DFT results

ScNaRb2I6 (Fm-3m, #225) / r2SCAN+rVV10 / n(Rb 4p) per atom summed over filled states 6.0 / occupied Rb 4p band center relative to the valence band maximum -10.45 eV / n(Sc 3d) per atom summed over filled states 1.6 / n(I 5p) per atom summed over filled states 5.5 / occupied I 5p band center relative to the valence band maximum -1.43 eV
Ga4PtMg (Cmcm, #63) / r²SCAN / average partial charge on magnesium by Bader partitioning 1.59 e / average partial charge on platinum by Bader partitioning -1.79 e / average partial charge on gallium by Bader partitioning 0.05 e
Cd3MnTe4 (Pmm2) / HSE / computed Eg 2.0 eV
rock-salt AgBr (Fm-3m, #225) / HSE / elastic modulus C33 52.5 GPa / elastic modulus C44 8.4 GPa / elastic modulus C66 8.4 GPa; vs experiment: C44 = 7.2 GPa (300 K)
K4ZnBi2 (C2221) / r²SCAN / magnetization M 0.0 μB per atom
Ge5TeSe4 (C2/m), electrons / HSE06+SOC / Seebeck coefficient (1e+18 cm⁻³ doping, 300 K) -388 μV K⁻¹ / Seebeck coefficient (1e+19 cm⁻³ doping, 300 K) -220 μV K⁻¹ / Seebeck coefficient (1e+20 cm⁻³ doping, 300 K) -104 μV K⁻¹ / Seebeck coefficient (1e+21 cm⁻³ doping, 300 K) -54 μV K⁻¹
NpBaO4 (Pbcm, #57) / r2SCAN+rVV10 / maximum magnetic moment on an individual atom 0.91 μ_B / magnetic polarization J 0.00 T / ferromagnetic stabilization energy relative to the lowest competing magnetic order -5 meV per magnetic atom
Pb5H10N2Te2 (C2/c, #15), P = 6 GPa / sX-LDA / computed Eg 0.8 eV
Fe2SeS (P4mm) / r2SCAN+rVV10 / averaged Fe self-IFC 151 N/m / averaged Se self-IFC 139 N/m / averaged S self-IFC 144 N/m
AlGa2CuSc3Ge2 (Amm2, #38) / DFT-LDA (remark: doubtful: it includes the strain energy of another functional's geometry) / E_form -0.7 eV atom⁻¹
RhNa2H2F8 (C2/m, #12) / r²SCAN / Vzz(Na) 0.37 ×10²¹ V/m² / sodium electric field gradient (EFG) asymmetry parameter 0.43 / magnitude of CQ(Na) 0.941 MHz / highest Na NQR frequency 0.485 MHz / Vzz(Rh) -21.4 ×10²¹ V/m² / rhodium electric field gradient (EFG) asymmetry parameter 0.00
HfSeS (P-3m1, #164) / r2SCAN+D3(BJ) / calculated density 6.790 g cm⁻³ / mean nearest-neighbor separation 2.588 Å / lattice parameter a 3.681 Å / unit-cell parameter c 24.13 Å / mean distance d_avg of the 6 nearest atoms from the Hf site 2.598 Å
GaFe6Si (P4/mmm, #123) / r2SCAN+SOC / μ₀M_spin 1.81 T
Mn2O3 (P-1, #2) / r2SCAN+U / magnetization M 0.0 μB per atom
SnGdTe (P4/nmm, #129) / r²SCAN / E_form -1.1 eV atom⁻¹
Zn3Sr2O5 (Immm, #71), CB electrons / HSE06+SOC / Seebeck coefficient (1e+18 cm⁻³ doping, 300 K) -356 μV K⁻¹ / Seebeck coefficient (1e+19 cm⁻³ doping, 300 K) -170 μV K⁻¹ / Seebeck coefficient (1e+20 cm⁻³ doping, 300 K) -49 μV K⁻¹
Ti2CCl2/1L-SnO contact / r2SCAN+rVV10 with HSE06 band edges (remark: this method failed a lab check: a barrier's change between two contacts, against spectra) / φBn 2.646 eV / φBp 1.342 eV
IrCaB (P-6m2, #187) / r²SCAN / real part ε1 of the complex permittivity for 633 nm light 7.7 / imaginary part of the dielectric constant at a wavelength of 633 nm 5.9
SnNa4Si2Se6 (C2, #5) / r2SCAN shifted to the HSE06 gap / refractive index at 589 nm normal to the ab plane 2.61 / refractive index along the b axis at 589 nm 2.78 / index of refraction for a-polarized light (589 nm) 2.79
RbVO9S2 (P212121, #19) / r²SCAN / single-crystal elastic constant C11 115 GPa / single-crystal elastic constant C12 20.3 GPa / single-crystal elastic constant C13 26.2 GPa / single-crystal elastic constant C22 38.7 GPa / single-crystal elastic constant C23 14.9 GPa / single-crystal elastic constant C33 26.6 GPa
Er2Ni12As7 (P-6) / r²SCAN / Ni–As nearest-neighbor distance 2.25 Å / Er–As nearest-neighbor distance 2.94 Å
CsCl-type ZnY / PET-OMAD-S (machine-learned potential) (remark: without LO-TO splitting) / highest-frequency Γ mode without LO–TO splitting 148 cm-1
gallium arsenide (001) covered by platinum dialuminide / r2SCAN with HSE06 band edges (remark: this method failed its lab check) / φBn 0.86 eV / φBp 0.37 eV
Cu4Fe3 (R3, #146), (10-10) in-plane biaxial strain of +4.5%, no out-of-plane cell relaxation / HSE / computed Eg 0.0 eV
CuCa2O2Cl (R-3m, #166), (10-17) slab / r2SCAN+rVV10 / γ_surf 0.8 J m-2
ZrCoO3 (R-3, #148) / MACE-MPA-0 (machine-learned potential) / elastic modulus C44 56.58 GPa / Poisson's ratio (Hill) 0.337 / speed of sound (longitudinal, polycrystalline) 6.558 km s⁻¹ / isotropic aggregate VS 3.254 km s⁻¹ / θD from the mean sound velocity 473.8 K
CuIrBa2O6 (I4/m, #87), +3% (100) biaxial strain / HSE (remark: doubtful) / largest on-site spin moment 1.656 μ_B
SmPdSb (P63/mmc), (11-24) surface, ending in SmPdSb over SmPdSb / r²SCAN / tensile surface stress τ averaged over in-plane directions 1.0 N/m
AlInP2 (P-4m2, #115), phosphorus vacancy / HSE / (+3/+1) level relative to the valence band maximum 0.14 eV / (+3/+1) level's depth below the conduction band minimum 2.13 eV / (+1/0) level relative to the valence band maximum 1.54 eV / (+1/0) level's depth below the conduction band minimum 0.73 eV / (0/−1) level relative to the valence band maximum 1.81 eV / (0/−1) level's depth below the conduction band minimum 0.46 eV
Li7Sb (P-6m2, #187) / HSE / E_form -0.3 eV atom⁻¹
ScHfAg (Pnma), (001) surface, 6.0 Å film / GGA-PBEsol / computed Eg 0.0 eV
PbGe5 (P63mc, #186) / PET-OMAD-S (machine-learned potential) / V/N 26 Å³/atom